Computed values

amorphous Ti60Si40
functional: r²SCAN
remark: a learned potential made the glass
S_vib(300 K): 2.90 k_B per atom
zero-point energy: 47.2 meV atom⁻¹

TaVSe₄ in C2/m, monoclinic
functional: r²SCAN+rVV10
energy above the ground-state hull: 2 meV atom⁻¹
cohesion energy: 4.93 eV per atom
density of states at the Fermi energy: 0.19 per eV per atom
bare linear specific-heat coefficient γb: 2.70 mJ/(mol K²)
theoretical density: 6.94 g/cm³
E_form (SOC): -0.917 eV per atom

ScMg₁₅ in P6̄m2, hexagonal
functional: r²SCAN
energy above the ground-state hull: 6 meV atom⁻¹
cohesion energy: 1.86 eV per atom
density of states at the Fermi energy: 0.45 per eV per atom
bare linear specific-heat coefficient γb: 17.0 mJ/(mol K²)
theoretical density: 1.87 g/cm³

chromium phosphide (CrP) in Cmcm, orthorhombic
functional: PBEsol+DMFT
Sommerfeld coefficient: 6.236 mJ/(mol K²)

WRhCoCu in F4̄3m, cubic, in the unit cell of NbRhCoCu
functional: PBEsol+DMFT
Sommerfeld coefficient: 15.804 mJ/(mol K²)

CrIr₄Ga₃ in P4/mmm, tetragonal
functional: r²SCAN
energy above the ground-state hull: 8 meV atom⁻¹
cohesion energy: 5.46 eV per atom
density of states at the Fermi energy: 0.26 per eV per atom
bare linear specific-heat coefficient γb: 4.88 mJ/(mol K²)
theoretical density: 15.46 g/cm³
E_form (SOC): -0.379 eV per atom

AgZn₂GaSe₄ in Pm, monoclinic
functional: r²SCAN
energy above the ground-state hull: 57 meV atom⁻¹
cohesion energy: 2.98 eV per atom
density of states at the Fermi energy: 0.004 per eV per atom
bare linear specific-heat coefficient γb: 0.072 mJ/(mol K²)
theoretical density: 5.40 g/cm³

NiPtGe in F4̄3m, cubic, in the unit cell of PdPtGe
functional: PBEsol+DMFT
Sommerfeld coefficient: 6.420 mJ/(mol K²)

ScGaAl₂ in P4/mmm, tetragonal
functional: r²SCAN
energy above the ground-state hull: 0.0 meV atom⁻¹
cohesion energy: 4.01 eV per atom
density of states at the Fermi energy: 0.30 per eV per atom
bare linear specific-heat coefficient γb: 2.84 mJ/(mol K²)
theoretical density: 4.16 g/cm³

ZrSi2 in Cmcm
functional: r²SCAN
heat capacity at 50 K and constant volume: 6.9 J/(mol K)
heat capacity at 100 K and constant volume: 29.4 J/(mol K)
heat capacity at 200 K and constant volume: 56.1 J/(mol K)
heat capacity at 298 K and constant volume: 65.4 J/(mol K)
heat capacity at 600 K and constant volume: 72.3 J/(mol K)
heat capacity at 1000 K and constant volume: 73.8 J/(mol K)
observed: heat capacity = 64.4 J/(mol K) (298 K)

pyrochlore lanthanum hafnate (La2Hf2O7) in Fd3̄m, cubic
functional: r²SCAN, quasi-harmonic to first order, at constant pressure, with the electrons' part, if any
r2SCAN-calculated heat capacity Cp at room temperature: 227 J/(mol K)
observed: heat capacity = 229.4 J/(mol K) (298.15 K, adiabatic calorimetry)

CrNiPd₃ in C2/c, monoclinic
functional: r²SCAN
energy above the ground-state hull: 72 meV atom⁻¹
cohesion energy: 4.14 eV per atom
density of states at the Fermi energy: 1.01 per eV per atom
bare linear specific-heat coefficient γb: 11.95 mJ/(mol K²)
theoretical density: 10.18 g/cm³

Cr₂VO₅ in I4₁/amd, tetragonal
functional: r²SCAN+U
heat capacity at 50 K and constant volume: 12.8 J/(mol K)
heat capacity at 100 K and constant volume: 48.0 J/(mol K)
heat capacity at 200 K and constant volume: 109.6 J/(mol K)
heat capacity at 298 K and constant volume: 144.0 J/(mol K)
heat capacity at 600 K and constant volume: 181.6 J/(mol K)
heat capacity at 1000 K and constant volume: 192.8 J/(mol K)

NiSb with Sn on 3 of 10 Sb sites
functional: r²SCAN
relative formation volume: -16.8 %
ΔHf: -0.278 eV/atom
E(compound) − E(competing phases): -0.018 eV/atom

LaIr₂Al₁₀ in Cmcm, orthorhombic
functional: r²SCAN
energy above the ground-state hull: 0.0 meV atom⁻¹
cohesion energy: 4.78 eV per atom
density of states at the Fermi energy: 0.32 per eV per atom
bare linear specific-heat coefficient γb: 9.6 mJ/(mol K²)
theoretical density: 6.15 g/cm³
E_form (SOC): -0.613 eV per atom

Ca2Ni2Ge in Fdd2
functional: r²SCAN
energy above the ground-state hull: 35 meV atom⁻¹
cohesion energy: 3.88 eV per atom
density of states at the Fermi energy: 0.37 per eV per atom
bare linear specific-heat coefficient γb: 4.35 mJ/(mol K²)
theoretical density: 4.71 g/cm³

ScRh₄Zn₈ in I4/mmm, tetragonal
functional: r²SCAN
energy above the ground-state hull: 89 meV atom⁻¹
cohesion energy: 3.32 eV per atom
density of states at the Fermi energy: 0.34 per eV per atom
bare linear specific-heat coefficient γb: 10.4 mJ/(mol K²)
theoretical density: 8.31 g/cm³

La₃Ni₂Si₄ in C2/m, monoclinic
functional: r²SCAN
energy above the ground-state hull: 70 meV atom⁻¹
cohesion energy: 5.19 eV per atom
density of states at the Fermi energy: 0.51 per eV per atom
bare linear specific-heat coefficient γb: 10.89 mJ/(mol K²)
theoretical density: 5.87 g/cm³

Zr₂TiPt₄Si₄ in Immm, orthorhombic
functional: PBEsol+DMFT
Sommerfeld coefficient: 7.22 mJ/(mol K²)

AgCrTeF2 in P4/mmm
functional: r²SCAN
energy above the ground-state hull: 113 meV atom⁻¹
cohesion energy: 3.73 eV per atom
density of states at the Fermi energy: 0.15 per eV per atom
bare linear specific-heat coefficient γb: 1.80 mJ/(mol K²)
theoretical density: 6.00 g/cm³
E_form (SOC): -1.648 eV per atom

CaRhGa₃ in I4mm, tetragonal
functional: PBEsol+DMFT
Sommerfeld coefficient: 6.690 mJ/(mol K²)

Zr₅TiAu₂ in P4̄m2, tetragonal
functional: r²SCAN
energy above the ground-state hull: 19 meV atom⁻¹
cohesion energy: 5.36 eV per atom
density of states at the Fermi energy: 0.86 per eV per atom
bare linear specific-heat coefficient γb: 16.16 mJ/(mol K²)
theoretical density: 9.21 g/cm³
E_form (SOC): -0.389 eV per atom

Zr3Pt2NiGa3 in P-62m
functional: PBEsol+DMFT
Sommerfeld coefficient: 4.986 mJ/(mol K²)

Cs(NO3)2 in C2/c
functional: r²SCAN
energy above the ground-state hull: 51 meV atom⁻¹
cohesion energy: 3.64 eV per atom
density of states at the Fermi energy: 0.94 per eV per atom
bare linear specific-heat coefficient γb: 20.07 mJ/(mol K²)
theoretical density: 2.80 g/cm³

Co4Rh3Ir2 in C2/m
functional: r²SCAN
energy above the ground-state hull: 43 meV atom⁻¹
cohesion energy: 5.48 eV per atom
density of states at the Fermi energy: 0.78 per eV per atom
bare linear specific-heat coefficient γb: 16.56 mJ/(mol K²)
theoretical density: 13.38 g/cm³
E_form (SOC): 0.016 eV per atom

RbScSe2 in R-3m
functional: PET-OMAD-S (machine-learned potential)
lowest optical-branch frequency at the BZ center (negative for an imaginary mode): 74.96 cm⁻¹
mean linear expansion coefficient α at room temperature: 17.53 10⁻⁶/K
linear thermal expansion coefficient perpendicular to the c axis at room temperature: 13.24 10⁻⁶/K
linear expansion coefficient α∥c at room temperature: 26.11 10⁻⁶/K
thermodynamic Grüneisen parameter γth at room temperature: 1.469
heat capacity at constant pressure (300 K): 98.32 J/(mol K)

orthorhombic dicalcium silicide (Ca2Si)
functional: r²SCAN, harmonic, at constant volume
constant-volume heat capacity at 298 K (r2SCAN, harmonic approximation): 70.2 J/(mol K)

TiPtCuAl in F-43m, (110) surface, 4.3 Å film
functional: PBEsol+DMFT
Sommerfeld coefficient: 8.584 mJ/(mol K²)

LiCa3Ni8O16 in P1
functional: r²SCAN, harmonic
upper-to-lower edge frequency ratio of the lowest phonon band gap (r2SCAN, 1 if no gap): 1
E_ZPE (r2SCAN): 67.6 meV atom⁻¹
entropy of lattice vibrations at 298 K at the r2SCAN level: 462 J/(mol K)
volumetric heat capacity at 298 K in the harmonic approximation (r2SCAN): 3.35 MJ/(m³·K)

Ag₂Au in I4/mmm, tetragonal
functional: r²SCAN
energy above the ground-state hull: 12 meV atom⁻¹
cohesion energy: 3.11 eV per atom
density of states at the Fermi energy: 0.26 per eV per atom
bare linear specific-heat coefficient γb: 1.83 mJ/(mol K²)
theoretical density: 13.18 g/cm³
E_form (SOC): -0.053 eV per atom

Sr₃Cr₂C₈ in R3̄m, rhombohedral
functional: PBEsol+DMFT
Sommerfeld coefficient: 34.18 mJ/(mol K²)

Sr2NdBiO6 in P21/c
functional: r²SCAN
S_vib(50 K): 23 J/(mol K)
S_vib(100 K): 77 J/(mol K)
S_vib(200 K): 178 J/(mol K)
S_vib(298 K): 257 J/(mol K)
S_vib(600 K): 415 J/(mol K)
S_vib(1000 K): 539 J/(mol K)